First-principles data

Q: What does hybrid DFT (HSE06) give for Sr2TmTaO6 (space group P21/c) (remark: 4f levels left out)?
A: The computed least direct gap is 5.55 eV.

Q: What does DFT (PBEsol) give for SrCaHgP2 (space group Cmc21, no. 36)?
A: The hole mass (harmonic mean over directions) is 0.210 m_e, the shear modulus (Hill average) is 32.50 GPa, the Young's modulus (Hill average) is 80.63 GPa, the Poisson's ratio (Hill average) is 0.241 and the longitudinal speed of sound in a polycrystal is 4.196 km/s.

Q: What does DFT (r2SCAN) give for Er3Cu4Sn4 (space group C2/m, no. 12)?
A: The interband ε2 (3 eV) is 18 and the interband ε2 (5 eV) is 8.3.

Task: estimate the DFT (r2SCAN) result for Nb5V (space group Cmmm).
Answer: mean Bader charge (Nb) -0.04 e and mean Bader charge (V) 0.18 e

Q: What does r²SCAN+rVV10 give for C16H10N4 (space group P-1)?
A: The energy above hull is 167 meV/atom, the cohesive energy is 5.53 eV/atom and the density is 1.55 g/cm³.

Q: What does r²SCAN+rVV10 give for P63/mmc Cd(10-10) on P21/m TiS3(001) (remark: this method failed a lab check: work of separation)?
A: The work of separation is 0.52 J/m².

Task: estimate the r²SCAN+rVV10 result for KNa2DyCl6 (space group R3) (remark: 4f levels left out).
Answer: energy above hull 30 meV/atom and density 2.80 g/cm³

Q: What does DFT (r2SCAN) give for VCrCl4I2 (space group C2/m) (remark: not the ground state)?
A: The net moment is 0.62 μB per atom.

Q: What does r²SCAN with HSE06 band edges give for interstitial Ca (Ca_i) in CaY2O4 (space group Cmcm, no. 63) (growth conditions giving the lowest defect formation energy) (remark: further charges may be stable)?
A: The formation energy with Fermi level at valence band top (charge +2) is -3.87 eV.

Q: What does DFT (r2SCAN) give for Ca3Au2Zn2P4 (space group P-3m1, no. 164)?
A: The absorption of a small sphere in water (400 to 700 nm) is 7.3 μm²/μm³ and the absorption of a small sphere in water (700 to 1350 nm) is 1.9 μm²/μm³.

Q: What does hybrid DFT (HSE06) give for C10H8CuN10 (space group P21/c)?
A: The sizes of the largest moments within atomic spheres (Cu) is 0.75 μB.

Task: estimate the DFT (r2SCAN) result for La2ScPt3Si4 (space group P-4m2).
Answer: mean interband ε2 from 800 to 2500 nm 23

Task: estimate the DFT (r2SCAN) result for BaNiSi (space group Cmce, no. 64).
Answer: volume 24.3 Å³ per atom

Q: What does HSE06+SOC give for holes in Pt9Cu3B5 (space group P-62m)?
A: The Seebeck coefficient at 900 K (doping 1e+18 per cm³) is -23 μV/K, the Seebeck coefficient at 900 K (doping 1e+19 per cm³) is -23 μV/K, the Seebeck coefficient at 900 K (doping 1e+20 per cm³) is -23 μV/K and the Seebeck coefficient at 900 K (doping 1e+21 per cm³) is -21 μV/K.

Q: What does DFT (PBEsol) give for Li2HCl (space group R-3m, no. 166)?
A: The volume is 12.8 Å³ per atom.

Task: estimate the r²SCAN+rVV10 result for Cs2RbSn2Br7 (space group I4/mmm, no. 139).
Answer: energy above hull 34 meV/atom, cohesive energy 3.07 eV/atom, density 3.95 g/cm³ and formation energy with spin-orbit coupling -1.426 eV/atom

Task: estimate the DFT (r2SCAN) result for Nb5Ru6Sb (space group Immm).
Answer: electrons per atom (filled shells, Sb 5p) 3.2 and band centre from the Fermi level (filled shells, Sb 5p) -5.14 eV

Q: What does MACE-MPA-0 (machine-learned potential) give for BaZnAl3 (space group I4mm)?
A: The lowest optical phonon at the zone centre (negative if imaginary) is 87.71 cm⁻¹.

Q: What does DFT (r2SCAN) give for CrOSe (space group C2/m, no. 12) (temperature: 600 K)?
A: The frequency below which heat is carried (50%) is 66 cm-1 and the frequency below which heat is carried (90%) is 190 cm-1.

Q: What does r²SCAN+rVV10 give for Rb2SiAs2 (space group Ibam, no. 72) (temperature: 300 K)?
A: The frequency below which heat is carried (50%) is 33 cm-1 and the frequency below which heat is carried (90%) is 165 cm-1.

Q: What does r²SCAN+rVV10 give for Re2O4Cl5 (space group P-1, no. 2)?
A: The volume is 21.2 Å³ per atom.
In the lab, Re2O4Cl5 (P1) shows a volume of 22.82 Å³/atom (diffraction).

Task: estimate the r²SCAN+rVV10 result for C8H6N2 (space group P212121, no. 19).
Answer: electrons per atom (filled shells, C 2p) 2.8, band centre from the valence band top (filled shells, C 2p) -4.92 eV, electrons per atom (filled shells, H 1s) 0.7, band centre from the valence band top (filled shells, H 1s) -5.77 eV, electrons per atom (filled shells, N 2p) 3.5 and band centre from the valence band top (filled shells, N 2p) -3.65 eV

Task: estimate the r²SCAN+U, by a search for non-collinear orders result for Cu2FeGaRh2O7 (space group R3m, no. 160).
Answer: net moment with spins free to turn 0.00 μB per formula unit

Q: What does r²SCAN+SOC give for hole-type charge carriers in RhIn3 (space group P42/mnm, no. 136) (remark: The undoped crystal's own electrons and holes change the coefficient by 10 μV/K or more up to 10²¹ per cm³ at 300 K, up to 10²¹ at 600 K and up to 10²¹ at 900 K, and the second set's often at heavier doping and lower temperature too. Those values, of which some even have their sign reversed, hang on the overlap, and on giving electrons and holes the same relaxation time. HSE06 gives these bands no gap)?
A: The Seebeck coefficient at 600 K (doping 1e+18 per cm³) is -7 μV/K, the Seebeck coefficient at 600 K (doping 1e+19 per cm³) is -7 μV/K, the Seebeck coefficient at 600 K (doping 1e+20 per cm³) is -7 μV/K and the Seebeck coefficient at 600 K (doping 1e+21 per cm³) is -14 μV/K.

Task: estimate the r²SCAN with hybrid band edges result for an AlNbO4 gate dielectric on 4H-SiC (remark: a learned potential made the glass).
Answer: hole barrier 2.78 eV

Task: estimate the PET-OMat-S (machine-learned potential) result for 10H-SiC (space group P3m1, no. 156) (under biaxial strain of +0.5% in the (10-10) plane).
Answer: volume 10.6 Å³ per atom
As measured, unstrained SiC (P3m1) has a volume of 10.34 Å³/atom (diffraction).

Q: What does DFT (r2SCAN) give for NdMgSn (space group I4/mmm, no. 139)?
A: The states at the Fermi level per eV per atom of its element (Nd 5d) is 0.76, the states at the Fermi level per eV per atom of its element (Sn 5s) is 0.011 and the states at the Fermi level per eV per atom of its element (Sn 5p) is 0.25.

Task: estimate the hybrid DFT (HSE06) result for Y5InSe4 (space group I4/m, no. 87).
Answer: computed band gap with spin-orbit coupling 0.00 eV

Q: What does DFT (r2SCAN) give for Mg2MnNbN4 (space group P2/m, no. 10)?
A: The colour CIELAB (L*) is 62, the colour CIELAB (a*) is -2, the colour CIELAB (b*) is -7 and the colour CIELAB (C*) is 7.

Q: What does DFT (PBEsol) give for HfGeO4 (space group I41/amd)?
A: The mean electron mass is 0.44 electron masses.

Q: What does MACE-MPA-0 (machine-learned potential) give for VIr5 (space group P4/mmm, no. 123) (constrained to the VPt5 lattice)?
A: The lowest optical phonon at the zone centre (negative if imaginary) is 53.89 cm⁻¹.

Q: What does hybrid DFT (HSE06) give for Al4NPAs2 (space group P-42m, no. 111) (under biaxial strain of +2% in the (001) plane)?
A: The lowest optical phonon at the zone centre (negative if imaginary) is 118.5 cm⁻¹.